{"compound": "L12 TiNi3", "space_group": "Pm-3m", "method": "LDA", "lowest optical phonon at the zone centre (negative if imaginary) [cm⁻¹]": 215.1}
{"compound": "Li3CeBi2", "space_group": "P-3m1", "system": "+1.5% biaxial strain in the (10-10) plane", "method": "r²SCAN", "lowest optical phonon at the zone centre (negative if imaginary) [cm⁻¹]": 61.47}
{"compound": "Pd2Ta", "space_group": "Cmcm, orthorhombic", "system": "(001) in-plane biaxial strain of +0.8%", "method": "MACE-MPA-0 (machine-learned potential)", "remark": "doubtful", "lowest optical phonon at the zone centre (negative if imaginary) [cm⁻¹]": 125.9}
{"compound": "ZrNa2RbKTe4", "space_group": "P2, monoclinic", "method": "SevenNet-l3i5 (machine-learned potential)", "lowest optical phonon at the zone centre (negative if imaginary) [cm⁻¹]": 21.01}
{"compound": "Ga3InNSb3", "space_group": "Cm, monoclinic", "method": "GGA-PBEsol", "lowest optical phonon at the zone centre (negative if imaginary) [cm⁻¹]": -81.06}
{"compound": "Mn5Si", "space_group": "Cmmm, orthorhombic", "system": "under 6 GPa pressure", "method": "PET-OMat-S (machine-learned potential)", "lowest optical phonon at the zone centre (negative if imaginary) [cm⁻¹]": 157.6}
{"compound": "Ca2TiO4", "space_group": "Pbam", "method": "SevenNet-0 (machine-learned potential)", "lowest optical phonon at the zone centre (negative if imaginary) [cm⁻¹]": -210.1}
{"compound": "Al3Ni2Nb", "space_group": "P4/mmm, tetragonal", "method": "GGA-PBEsol", "lowest optical phonon at the zone centre (negative if imaginary) [cm⁻¹]": 129.2}
{"compound": "W8NbMo", "space_group": "P-1", "system": "-4.5% biaxial strain in the (001) plane, other dimensions held", "method": "GGA-PBEsol", "lowest optical phonon at the zone centre (negative if imaginary) [cm⁻¹]": 149.6}
{"compound": "AgSn2", "space_group": "Fm-3m", "system": "-0.8% biaxial strain in the (111) plane", "method": "HSEsol", "lowest optical phonon at the zone centre (negative if imaginary) [cm⁻¹]": 87.83}
{"compound": "CsHO", "space_group": "Cmc21, orthorhombic", "method": "MACE-MPA-0 (machine-learned potential)", "lowest optical phonon at the zone centre (negative if imaginary) [cm⁻¹]": 48.56}
{"compound": "Mg2BN2I", "space_group": "C2/c, monoclinic", "method": "PBEsol+SOC", "lowest optical phonon at the zone centre (negative if imaginary) [cm⁻¹]": 56.25}
{"compound": "GaBaSiF", "space_group": "P4/nmm, tetragonal", "system": "lattice parameters set to BaAlSiF values", "method": "HSE06", "remark": "doubtful: a control may not isolate what it is meant to, or may not be quite as described", "lowest optical phonon at the zone centre (negative if imaginary) [cm⁻¹]": -106.3}
{"compound": "MgCa3O4", "space_group": "Cmmm, orthorhombic", "system": "+0.8% [001] uniaxial strain", "method": "r²SCAN", "lowest optical phonon at the zone centre (negative if imaginary) [cm⁻¹]": 122.1, "mean electronic relative permittivity": 3.478, "long-wavelength refractive index (mean over directions)": 1.865}
{"compound": "InGa4P3As2", "space_group": "R3m", "method": "GGA-PBEsol", "lowest optical phonon at the zone centre (negative if imaginary) [cm⁻¹]": 42.37}
{"compound": "KGaGeSeS3", "space_group": "P1", "method": "r²SCAN", "lowest optical phonon at the zone centre (negative if imaginary) [cm⁻¹]": 54.50}
{"compound": "BaSiN2", "space_group": "I-42d, tetragonal", "system": "(110) in-plane biaxial strain of +1.6%", "method": "r²SCAN", "lowest optical phonon at the zone centre (negative if imaginary) [cm⁻¹]": 59.07, "mean electronic relative permittivity": 5.609, "long-wavelength refractive index (mean over directions)": 2.368}
{"compound": "FeCuSb", "space_group": "P4/nmm, tetragonal", "method": "GGA-PBEsol", "lowest optical phonon at the zone centre (negative if imaginary) [cm⁻¹]": 90.77}
{"compound": "PtKO6I", "space_group": "P312, trigonal", "system": "(11-20) in-plane biaxial strain of -0.75%", "method": "r²SCAN", "lowest optical phonon at the zone centre (negative if imaginary) [cm⁻¹]": 110.6, "mean electronic relative permittivity": 3.804, "long-wavelength refractive index (mean over directions)": 1.950}
{"compound": "SnMgN2", "space_group": "I-42d, tetragonal", "method": "PET-OMAD-S (machine-learned potential)", "lowest optical phonon at the zone centre (negative if imaginary) [cm⁻¹]": 159.4}
{"compound": "fluorite-type BaBr2", "method": "LDA", "lowest optical phonon at the zone centre (negative if imaginary) [cm⁻¹]": 107.0}
{"compound": "pyrite-type CdO2", "method": "GGA-PBEsol", "lowest optical phonon at the zone centre (negative if imaginary) [cm⁻¹]": 78.95, "mean electronic relative permittivity": 4.560, "long-wavelength refractive index (mean over directions)": 2.135, "birefringence (extraordinary less ordinary index)": 0.000}
{"compound": "hexagonal CdS", "system": "(10-10) in-plane biaxial strain of +2%", "method": "GGA-PBEsol", "lowest optical phonon at the zone centre (negative if imaginary) [cm⁻¹]": 43.40}
{"compound": "theta-Al2Cu", "space_group": "I4/mcm", "method": "EAM (force field)", "lowest optical phonon at the zone centre (negative if imaginary) [cm⁻¹]": 62.07}
{"compound": "Sb2S", "space_group": "P4/nmm", "method": "HSE06+D3(BJ)", "lowest optical phonon at the zone centre (negative if imaginary) [cm⁻¹]": -46.78}
{"compound": "BaAs2B2O7", "space_group": "R32", "method": "r²SCAN", "lowest optical phonon at the zone centre (negative if imaginary) [cm⁻¹]": 60.38, "mean electronic relative permittivity": 3.414, "long-wavelength refractive index (mean over directions)": 1.848, "birefringence (extraordinary less ordinary index)": -0.124}
{"compound": "SrHSCl", "space_group": "P63mc, hexagonal", "method": "r²SCAN", "remark": "doubtful: it relaxed to a cell whose proportions differ from the given one's by over 8%", "lowest optical phonon at the zone centre (negative if imaginary) [cm⁻¹]": 21.47}
{"compound": "CsSr2NaCl6", "space_group": "R3, rhombohedral", "method": "PET-OMAD-S (machine-learned potential)", "lowest optical phonon at the zone centre (negative if imaginary) [cm⁻¹]": 31.78}
{"compound": "Zn2HgCdS4", "space_group": "Cm, monoclinic", "system": "under 6 GPa pressure", "method": "HSE06", "lowest optical phonon at the zone centre (negative if imaginary) [cm⁻¹]": 21.99}
{"compound": "Ga2Cu2SSe3", "space_group": "C2, monoclinic", "method": "GGA-PBEsol", "lowest optical phonon at the zone centre (negative if imaginary) [cm⁻¹]": 65.05}
{"compound": "kesterite SnZnCu2Se4", "system": "under 4.5 GPa pressure", "experiment": "SnZnCu2Se4 (I-4): thermal conductivity 3.75 W/(m K) (at slightly above 300 K, on a pressed powder); SnZnCu2Se4 (I-4) at ambient pressure: thermal conductivity 3.2 W/(m K)", "method": "r²SCAN", "lowest optical phonon at the zone centre (negative if imaginary) [cm⁻¹]": 53.58, "mean lattice thermal conductivity at 300 K [W/(m K)]": 7.741, "lattice thermal conductivity across the c axis at 300 K [W/(m K)]": 7.674, "lattice thermal conductivity along the c axis at 300 K [W/(m K)]": 7.876, "mean lattice thermal conductivity at 300 K with a single isotope of each element [W/(m K)]": 7.868}
{"compound": "ZnMg3Se4", "space_group": "Amm2, orthorhombic", "system": "(010)-plane biaxial strain: +2%, cell clamped out of plane", "method": "r²SCAN", "lowest optical phonon at the zone centre (negative if imaginary) [cm⁻¹]": 33.28, "mean electronic relative permittivity": 4.514, "long-wavelength refractive index (mean over directions)": 2.125}